When SnS (Fm-3m) is measured, the volume is 24.39 Å³/atom (diffraction). Calculations on rock-salt SnS (Fm-3m, No. 225) with r²SCAN yield a mean atomic volume of 24.5 Å³/atom.

Calculations on Ga2 Sc1 Th1 Zn2 (P-3m1, No. 164) with r²SCAN yield a V$_{zz}$(Th) of -12.6 ×10²¹ V/m², a η$_{Q}$(Th) of 0.00, a magnitude of C$_{Q}$(Th) of 944 MHz, a maximum thorium nuclear quadrupole resonance (NQR) frequency of 283 MHz, a V$_{zz}$(Sc) of -1.76 ×10²¹ V/m² and a η$_{Q}$(Sc) of 0.00.

With PET-MAD-S 1.6 (machine-learned potential), we obtain for ScPdZnSn (F-43m) a G$_{VRH}$ of 21.39 GPa, an isotropic Young's modulus in the Voigt–Reuss–Hill (VRH) scheme of 59.47 GPa, an elastic constant C$_{11}$ of 98.55 GPa, an elastic constant C$_{12}$ of 86.37 GPa, an elastic constant C$_{44}$ of 46.06 GPa and a Hill-averaged Poisson ratio of 0.390.

Calculations on (CH3NH3)2NaRuCl6 (C2/m) with r2SCAN+rVV10 yield a b-axis electron effective mass of 3.1 mₑ and a m$_{e}$* along c of 22 mₑ.